DFT results

| crystal | space group | system | theory | remark | result | observed |
|---|---|---|---|---|---|---|
| AlSiZr$_6$ | Pm$\bar{3}$ | - | r2SCAN meta-GGA | - | density 6.04 g/cm³; energy above competing phases 161 meV/atom; cohesive energy 5.60 eV/atom; states at Fermi level 0.91 per eV per atom | - |
| cubic O$_3$Re | - | -2.25% strain along the [110] axis, no transverse cell relaxation | DFT (PBEsol) | - | mean distance to the nearest neighbour 1.858 Å; shortest distance from O to its first shell of neighbours 1.853 Å; longest distance from O to its first shell of neighbours 1.874 Å | - |
| CNNbTi | R3m | - | anisotropic Eliashberg theory in PBEsol | - | superconducting temperature by anisotropic Eliashberg theory 5.8 K | - |
| (010) Li$_2$O$_2$Pd surface | Immm | 3.8 Å thick film | DFT (PBEsol) | - | surface electron affinity 2.65 eV | - |
| zinc-blende ZnS | F-43m | +0.75% shear strain between [001] and [110] | DFT (PBEsol) | - | lowest optical phonon at the zone centre (negative if imaginary) 279.8 cm⁻¹; mean electronic relative permittivity 6.064; long-wavelength refractive index (mean over directions) 2.462 | unstrained ZnS (sphalerite, F-43m): electronic permittivity 5.2, refractive index 2.35 (at 589 nm) |
| CaEuHN | R3m | - | r2SCAN meta-GGA | - | net magnetic moment 1.75 μB/atom | - |
| rock-salt SSr | - | -0.75% isotropic strain within the (001) plane | DFT (PBEsol) | - | density 3.788 g/cm³; mean distance to the nearest neighbour 2.962 Å; shortest distance from Sr to its first shell of neighbours 2.962 Å; longest distance from Sr to its first shell of neighbours 2.991 Å; strain normal to the (001) plane 0.232 % | unstrained SSr (cubic, Fm-3m): density 3.7 g/cm³ (288 K) |
| BeCs$_2$O$_2$ | P2$_1$/c | - | HSE06 hybrid DFT | - | volume 23.3 Å³/atom | - |
| LiPd$_2$Si | Fm$\bar{3}$m | - | WC | - | density of states within about 0.2 eV of the Fermi level 0.419 states/eV per atom; mean Fermi velocity 7.631 10⁵ m/s | - |
| ScGaO3 | R-3 | - | vdW-DF-cx | - | net magnetic moment 0.00 μB/atom | - |
| ScCuSi | Pmma | - | r2SCAN meta-GGA | - | volume 16.2 Å³/atom | - |
| half-Heusler NiSbSc | - | - | DFT-LDA | doubtful: the gap is so narrow that the bands may be inverted | mean electron effective mass 0.80 m_e | - |
| NiSc$_6$SnTe | P$\bar{6}$ | - | DFT (PBE) | - | theoretical band gap 0.00 eV | - |
| LaNRh | P4/mmm | - | r2SCAN meta-GGA | - | density 7.88 g/cm³; cohesive energy 5.72 eV/atom; states at Fermi level 0.42 per eV per atom | - |
| BeCuIr$_2$Tb$_2$ | C2/m | - | PBEsol, harmonic | - | lowest optical phonon at Γ (negative if imaginary) by PBEsol 88 cm⁻¹; highest phonon at Γ without the LO shift by PBEsol 394 cm⁻¹; lowest phonon among the waves that double the cell (negative if imaginary) by PBEsol 48 cm⁻¹; most imaginary phonon (negative, or 0 if there is none) by PBEsol 0 cm⁻¹; top of the phonon spectrum by PBEsol 417 cm⁻¹; mean phonon frequency by PBEsol 162 cm⁻¹ | - |
| O$_3$W | P6mm | - | r2SCAN meta-GGA | - | formation energy -2.29 eV/atom | O3W (P21/c): formation enthalpy -842.9 kJ/mol |
| Co$_2$Si$_2$Zr | Fmmm | - | DFT-LDA | - | density of states within about 0.4 eV of the Fermi level 0.546 states/eV per atom | - |
| C$_3$Cl$_3$N$_3$O$_3$ | R32 | - | r2SCAN+D4 | - | volume 16.9 Å³/atom | - |
| Au$_2$Pb$_5$Tb | P4/mmm | - | r2SCAN meta-GGA | - | formation energy -0.32 eV/atom | - |
| In$_2$NSb | R3m | fixed In$_2$NAs cell | DFT (PBEsol) | - | density of states within about 0.2 eV of the Fermi level 0.294 states/eV per atom; Drude plasma energy (mean over directions) 3.528 eV; Drude plasma energy (in the basal plane) 3.939 eV; Drude plasma energy (along c) 2.510 eV; resistivity times mean free path, ρλ (mean over directions) 23.35 10⁻¹⁶ Ω m²; resistivity times mean free path, ρλ (in the basal plane) 19.74 10⁻¹⁶ Ω m² | - |
| FeH$_2$MnO$_4$ | Fdd2 | - | r2SCAN+U | - | volume 8.3 Å³/atom | - |
| LaPRh | P6$_3$/mmc | - | PBEsol, at 300 K with vibrations | - | volume at 300 K with vibrations by PBEsol 20.16 Å³ per atom | - |
| Br$_2$NbSe$_2$ | P$\bar{1}$ | 2D slab, 2 ML | PBE+D3(BJ) | - | cleavage energy 0.31 J/m2 | - |
| GeMnY | Pnma | - | DFT (PBE) | - | largest atomic moment 3.18 μB; magnetisation 0.00 T; size of the spin polarisation at Fermi level 0.0 %; lead of parallel spins over the best other order -135 meV per magnetic atom | - |
| simple cubic Ge | Pm$\bar{3}$m | neutral B interstitial (B$_{i}$), cell size N$_{atoms}$ = 32 | GFN1-xTB (tight binding) | - | density of states within about 0.4 eV of the Fermi level 0.440 states/eV per atom | - |
| BaMgO$_4$Si | P6$_3$ | - | DD-r2SCANH with spin-orbit coupling | - | theoretical band gap 7.82 eV | - |
| WSiC2 | P63mc | - | PET-OMat-S (machine-learned potential) | - | elastic constant C44 67.68 GPa | - |
| Na2BaW2O8 | P-3 | - | HSE06 hybrid DFT | - | theoretical least direct gap 6.37 eV | - |
| KPRu | P4/nmm | - | r2SCAN+rVV10 | - | volume 27.1 Å³/atom | - |
| CaZn2Al3 | P6/mmm | - | r2SCAN meta-GGA | - | formation energy -0.22 eV/atom | - |
| rock-salt YAs | Fm-3m | (001) surface, 23.0 Å film | r2SCAN+rVV10 | - | density of states within about 0.2 eV of the Fermi level 0.057 states/eV per atom | - |
| Na$_2$Se$_2$Sr | P$\bar{3}$m1 | gap: G0W0, wavelength: 589, thickness: 500 | r2SCAN+rVV10 with independent particles and G0W0's gap, at 589 nm | - | refractive index at 589 nm, if that lies below the direct gap 2.01; birefringence at 589 nm, if that lies below the direct gap 0.005 | - |